We ran r2SCAN, corrected for spin-orbit coupling on orthorhombic TaTlS3 [Pnma] and found that its energy of formation is -0.93 eV per atom. When orthorhombic CuDyBaTe3 [Cmcm] is calculated with r2SCAN+rVV10, the hole mass (along a) is 0.26 m_e, the hole mass (along c) is 0.67 m_e and the hole mass (along b) is 0.82 m_e. We ran r2SCAN + spin-orbit coupling on monoclinic K2Cd(SeCN)4·2H2O [C2/c] and found that its valence spin splitting is 0.00 meV, its valence spin splitting coefficient α is 0.00 eV Å, its conduction spin splitting is 0.00 meV and its conduction spin splitting coefficient α is 0.00 eV Å. We ran r2SCAN with HSE06 band edges on Tb/AlGaN2(000-1) (remark: this method failed its lab check; 4f levels left out) and found that its electron barrier is 2.04 eV and its hole barrier is 2.14 eV. When an Ag3Sn(100) [Pmmn]/InSb(110) [F-43m] junction is calculated with r2SCAN+rVV10, the shortest distance across is 2.81 Å and the interface dipole is 0.225 eV. We ran r²SCAN on tetragonal Zn4Pt5Mo [P4/mmm] and found that its states at the Fermi level per eV per atom of its element (Mo 4d) is 0.99, its states at the Fermi level per eV per atom of its element (Pt 5d) is 0.22 and its states at the Fermi level per eV per atom of its element (Zn 3d) is 0.008. When KCdSbBrCl5 [P1] is calculated with r²SCAN, the lowest optical phonon at the zone centre (negative if imaginary) is 28.14 cm⁻¹, the mean electronic relative permittivity is 3.179 and the long-wavelength refractive index (mean over directions) is 1.783. In experiments on Mn3O4 (I41/amd), the volume is 11.22 Å³/atom (diffraction). We ran r2SCAN+U on monoclinic trimanganese tetraoxide [C2/m] and found that its volume is 11.2 Å³ per atom. We ran r2SCAN+rVV10 on amorphous Sb47Te53 (remark: a learned potential made the glass) and found that its density is 5.90 g/cm³. When MnRh5Ga4 [P4/mmm] is calculated with r²SCAN, the interband ε2 (3 eV) is 12 and the interband ε2 (5 eV) is 6.3. We ran r2SCAN+rVV10 and r2SCAN on rhombohedral MgAs2Se4 [R-3m] and found that its electron Frohlich coupling is 0.617, its electron polaron binding is 14 meV, its electron polaron mass is 0.19 m_e, its hole Frohlich coupling is 1.64, its hole polaron binding is 40 meV and its hole polaron mass is 1.8 m_e. When CaTiIr [P4/nmm] is calculated with r²SCAN, the site moments (Ti) is 0.10 μB. We ran r²SCAN on monoclinic Pd2MgSr2 [C2/m] and found that its permittivity at 633 nm (ε1) is -6.0 and its permittivity at 633 nm (ε2) is 11. When monoclinic Am5CmN6 [C2/m] is calculated with r²SCAN, the net moment is 37 μB per formula unit, the magnetisation is 2.29 T and the spin polarisation at Fermi level is 100 %. We ran r2SCAN+U on orthorhombic MnPmO3 [Pnma] (remark: 4f levels left out) and found that its energy above hull is 0.0 meV/atom, its density is 6.89 g/cm³ and its net moment without 4f moments is 4 μB per formula unit. When a neutral O vacancy in pseudowollastonite-type SrGeO3 [C2/c] (site 8f at 0.05 0.06 0.9, O-rich) is calculated with r²SCAN, the unrelaxed formation energy is 4.13 eV and the change of net moment is 0.0 μB. We ran r²SCAN on tetragonal ZnPt2W [P4/mmm] and found that its absorption of a small sphere in water (400 to 700 nm) is 14 μm²/μm³ and its absorption of a small sphere in water (700 to 1350 nm) is 4.3 μm²/μm³. When amorphous Ca13Cu16Ni61Ti10 is calculated with r²SCAN (remark: a learned potential made the glass), the density is 6.747 g/cm³ and the formation energy is -0.056 eV/atom. We ran r²SCAN on tetragonal ZnNi2V [P4/mmm] (remark: metallic, and in good metals electrons carry most of the heat) and found that its electronic thermal conductivity by Wiedemann Franz at 300 K is 57 W/(m K), its bulk over shear modulus is 2.22, its longitudinal sound speed is 6.10 km/s, its transverse sound speed is 3.24 km/s, its mean sound speed is 3.62 km/s, its Debye temperature is 476 K and its minimum lattice thermal conductivity is 1.4 W/(m K). We ran r2SCAN+U on monoclinic WLa3O7 [P2_1/m] and found that its hole mass (along b) is 1.6 m_e and its hole mass (along c) is 5.4 m_e. When monoclinic TaLa2KO6 [C2/m] (600 K) is calculated with r²SCAN, the median free path (heat carriers) is 16 nm, the median speed (heat carriers) is 2.5 km/s and the median lifetime (heat carriers) is 5.5 ps. We ran r2SCAN + spin-orbit coupling on monoclinic HgCu2GeSeS3 [Cm] (remark: The undoped crystal's own electrons and holes change the coefficient by 10 μV/K or more up to 10¹⁸ per cm³ at 300 K, up to 10¹⁹ at 600 K and up to 10²⁰ at 900 K, and the second set's often at heavier doping and lower temperature too. Those values, of which some even have their sign reversed, hang on the gap, and on giving electrons and holes the same relaxation time. r2SCAN usually makes a gap too narrow. HSE06 gives these bands a gap of 0.95 eV) and found that its undoped Seebeck coefficient (300 K) is -270 μV/K, its undoped Seebeck coefficient (600 K) is -128 μV/K and its undoped Seebeck coefficient (900 K) is -95 μV/K. When trigonal ordered Zn0.5Hg0.5Te [P3m1] (-3% equibiaxial strain in (11-20)) is calculated with GGA-PBEsol, the lowest optical phonon at the zone centre (negative if imaginary) is 14.22 cm⁻¹. When hexagonal Ru3V [P6_3/mmc] ([0001], [11-20] shear strain component = +5.4%) is calculated with GGA-PBEsol, the density of states within about 0.2 eV of the Fermi level is 1.329 states/eV per atom, the energy relative to the unstrained cell is 14.22 meV/atom and the shear stress is 6.343 GPa. We ran r2SCAN+U on the (212) surface of FeO [C2/c] (on: cation) and found that its adsorption energy of CO on a metal or metalloid ion is -0.97 eV. When C6H5CuN4O2S [P21/c] is calculated with r2SCAN+rVV10 shifted to the HSE06 gap, the refractive index at long wavelengths is 2.01, the electronic permittivity is 4.06, the refractive index at 589 nm is 2.17, the birefringence at long wavelengths is 0.634, the birefringence at 589 nm is 0.754 and the onset of direct absorption at 1 per μm is 2.32 eV. When a randomly mixed alloy of PbxZn1−xSe (x = 0.622) [Fm-3m] is calculated with r2SCAN+rVV10 (remark: The cell didn't keep the structure that is given, since its atoms moved up to 1.2 Å from their sites, so its values are those of a distorted form), the volume is 26.6 Å³ per atom. When the Ba_{Hf}–F_{O} pair in monoclinic hafnia is calculated with HSE, the binding energy (positive if they attract) (Fermi level at mid-gap) is 1.02 eV and the binding energy (positive if they attract) (Fermi level at the conduction band's bottom) is 0.98 eV. When orthorhombic Zn4Mg4La3 [Immm] is calculated with r²SCAN, the resistivity times mean free path along worst axis is 40.7 ×10⁻¹⁶ Ω m². When FrZnCmSe3 [Cmcm] is calculated with r2SCAN+rVV10 shifted to the HSE06 gap, the refractive index at long wavelengths is 2.34, the electronic permittivity is 5.47, the refractive index at 589 nm is 2.48, the birefringence at long wavelengths is 0.125, the birefringence at 589 nm is 0.163 and the Abbe number is 11. We ran r2SCAN+U on cubic VMg3O4 [Pm-3m] (temperature: 300) and found that its share of the heat-carrying phonons' scattering that is by four-phonon collisions at 300 K by the Boltzmann equation in r2SCAN+U is 8.5 %, its free path beyond which half of the heat is carried at 300 K by the Boltzmann equation in r2SCAN+U is 84.2 nm and its rise in the lattice thermal conductivity in r2SCAN+U at 300 K with one isotope of each element is 5.1 %. We ran r2SCAN+rVV10 on BaMo6Te6 [P-6] and found that its interband ε2 (3 eV) is 15 and its interband ε2 (5 eV) is 11.